DFT results

[PET-OMAD-S (machine-learned potential)] C49 zirconium disilicide (ZrSi2): lowest zone-center optical phonon frequency (negative if imaginary) = 161.5 cm^-1, direction-averaged CLTE at room temperature = 8.908 ppm/°C, Gruneisen gamma at room temperature = 1.499, isobaric heat capacity at room temperature = 66.45 J/(mol K), 298.15 K entropy = 69.45 J/(mol K) [observed: linear thermal expansion coefficient 8.3 10⁻⁶/K, heat capacity 67.8 J/(mol K) (298 K)]
[PBEsol] InAl₂SbAs₂ [I4̄m2, no. 119]: lowest zone-center optical phonon frequency (negative if imaginary) = 57.43 cm^-1, direction-averaged CLTE at room temperature = 4.460 ppm/°C, Gruneisen gamma at room temperature = 0.559, isobaric heat capacity at room temperature = 137.94 J/(mol K), 298.15 K entropy = 200.88 J/(mol K)
[PET-OMAD-S (machine-learned potential)] NbTaMo₂ [Cmmm, no. 65]: lowest zone-center optical phonon frequency (negative if imaginary) = 87.34 cm^-1, direction-averaged CLTE at room temperature = 6.104 ppm/°C, Gruneisen gamma at room temperature = 1.605, isobaric heat capacity at room temperature = 95.00 J/(mol K), 298.15 K entropy = 128.08 J/(mol K)
[PBEsol] cubic lead(II) fluoride (PbF2): lowest zone-center optical phonon frequency (negative if imaginary) = 113.7 cm^-1, direction-averaged CLTE at room temperature = 25.80 ppm/°C, Gruneisen gamma at room temperature = 2.610, isobaric heat capacity at room temperature = 75.12 J/(mol K), 298.15 K entropy = 110.64 J/(mol K) [observed: linear thermal expansion coefficient 28.5 10⁻⁶/K (300 K), Grüneisen parameter 2.08 (fluorite, thermal expansion data), heat capacity 73.8 J/(mol K) (cubic, 282 K), standard entropy 114.4 J/(mol K) (β, 298.15 K)]
[PBEsol] cubic BaF2 [Fm-3m]: lowest zone-center optical phonon frequency (negative if imaginary) = 182.0 cm^-1, direction-averaged CLTE at room temperature = 18.13 ppm/°C, Gruneisen gamma at room temperature = 1.698, isobaric heat capacity at room temperature = 71.67 J/(mol K), 298.15 K entropy = 95.46 J/(mol K) [observed: Grüneisen parameter 1.57 (high-temperature value, thermal expansion), heat capacity 72.2 J/(mol K) (298 K), standard entropy 96.4 J/(mol K) (298 K)]
[PET-OMAD-S (machine-learned potential)] marcasite iron ditelluride (FeTe2): lowest zone-center optical phonon frequency (negative if imaginary) = 102.6 cm^-1, direction-averaged CLTE at room temperature = 9.582 ppm/°C, Gruneisen gamma at room temperature = 1.563, isobaric heat capacity at room temperature = 71.25 J/(mol K), 298.15 K entropy = 97.56 J/(mol K) [observed: heat capacity 73.89 J/(mol K) (302.2 K), standard entropy 23.95 cal/(mol K) (298 K)]
[PET-OMAD-S (machine-learned potential)] 2H delafossite silver cobalt oxide (AgCoO2): lowest zone-center optical phonon frequency (negative if imaginary) = 47.74 cm^-1, direction-averaged CLTE at room temperature = 7.358 ppm/°C, linear thermal expansivity normal to the c-axis at room temperature = 9.259 ppm/°C, c-axis coefficient of thermal expansion (CTE) at room temperature = 3.557 ppm/°C, Gruneisen gamma at room temperature = 1.341, isobaric heat capacity at room temperature = 75.20 J/(mol K)
[PET-OMAD-S (machine-learned potential)] rutile tin dioxide (SnO2) [P4₂/mnm, no. 136], initial structure: rutile: lowest zone-center optical phonon frequency (negative if imaginary) = 54.52 cm^-1, direction-averaged CLTE at room temperature = 3.718 ppm/°C, linear thermal expansivity normal to the c-axis at room temperature = 4.153 ppm/°C, c-axis coefficient of thermal expansion (CTE) at room temperature = 2.850 ppm/°C, Gruneisen gamma at room temperature = 0.772, isobaric heat capacity at room temperature = 56.85 J/(mol K) [observed: linear thermal expansion coefficient 4 10⁻⁶/K (298 to 623 K), linear thermal expansion coefficient 4 10⁻⁶/K (rutile, in the basal plane), linear thermal expansion coefficient 3.92 10⁻⁶/K (cassiterite, single crystal, along c, 313 K), Grüneisen parameter 0.88, heat capacity 52.59 J/(mol K) (cassiterite, 298 K)]